Calculated properties

## AlInO3 (space group P6_3/mmc), -0.5% biaxial strain in the (0001) plane
GGA-PBEsol results
static permittivity: 10.2

## rock-salt ScSb (space group Fm-3m)
MACE-MPA-0 (machine-learned potential) results
shear modulus (Hill average): 40.40 GPa
Young's modulus (Hill average): 100.7 GPa
elastic constant C11: 151.0 GPa
elastic constant C12: 23.43 GPa
elastic constant C44: 29.51 GPa
Poisson's ratio (Hill average): 0.246

## AuNi2Si (space group Fm-3m)
GGA-PBEsol results
lowest optical phonon at the zone centre (negative if imaginary): 170.0 cm⁻¹

## Ti (space group Fm-3m), -0.8% biaxial strain in the (111) plane
r²SCAN results
resistivity from phonons at 300 K (in the basal plane): 38.83 μΩ cm
resistivity from phonons at 300 K (along c): 38.74 μΩ cm
electron-phonon coupling constant λ: 1.135
electrons' mean free path at 300 K: 1.709 nm
observed: unstrained Ti (P63/mmc): resistivity = 48 μΩ cm (single crystal, along c, 273 K); unstrained Ti (hcp (α), P63/mmc): resistivity = 46.9 μΩ cm (single crystal, in the basal plane, 300 K); unstrained Ti (hcp, P63/mmc): electron–phonon coupling constant = 0.38

## cubic SrF2 (space group Fm-3m), -1.5% biaxial strain in the (110) plane
PET-OMAD-S (machine-learned potential) results
mean lattice thermal conductivity at 300 K: 8.881 W/(m K)
mean lattice thermal conductivity at 300 K with a single isotope of each element: 8.894 W/(m K)
observed: unstrained SrF2 (Fm-3m): thermal conductivity = 8.5 W/(m K) (single crystal)

## ThB4 (space group P4/mbm)
r²SCAN results
density: 8.42 g/cm³
energy above competing phases: -137 meV/atom
cohesive energy: 6.79 eV/atom
states at Fermi level: 0.21 per eV per atom
observed: density = 8.45 g/cm³ (tetragonal, theoretical density), cohesive energy = 6.38 eV per atom (tetragonal, atomization energy from thermochemical data at 298 K)

## AgMgCa (space group Pnma)
GGA-PBEsol results
volume: 24.1 Å³/atom

## FeAsO4 (space group P-42_1m)
r2SCAN+U results
net moment: 0.00 μB/atom

## BeRbF3 (space group Pnma)
r2SCAN+rVV10 results
density: 3.28 g/cm³
energy above competing phases: 4 meV/atom
cohesive energy: 4.88 eV/atom

## Ce2Sb (space group I4/mmm)
r²SCAN results
largest atomic moment: 1.27 μB
magnetisation: 0.40 T
size of the spin polarisation at Fermi level: 37 %

## Mo2S3Te (space group Cm), sheet, 2 layers
GLLB-SC results
hole mass (harmonic mean over directions): 1.867 m_e

## Zr3K4Se14 (space group C2/c)
r2SCAN+rVV10 results
volume: 29.9 Å³/atom

## AuAg (space group P3m1)
r²SCAN results
energy of formation: -0.04 eV/atom
observed: Ag0.5Au0.5 (alloy, Fm-3m): formation enthalpy = -0.95 kcal/mol (solid solution)

## HfRuNiSi2 (space group I-4m2)
PET-OMat-S (machine-learned potential) results
lowest optical phonon at the zone centre (negative if imaginary): 102.1 cm⁻¹

## Co6NbTi (space group P-6m2)
GGA-PBE results
volume: 11.7 Å³/atom

## InYTeSe (space group R3m)
r2SCAN+rVV10 results
hole mass in the heaviest direction: 0.30 mₑ
holes' distance to the next band at their edge: 1.47 eV
electrons' least distance to the next band, among the states near their edge: 0.36 eV
holes' least distance to the next band, among the states near their edge: 1.37 eV
complexity factor of the electrons: 6.0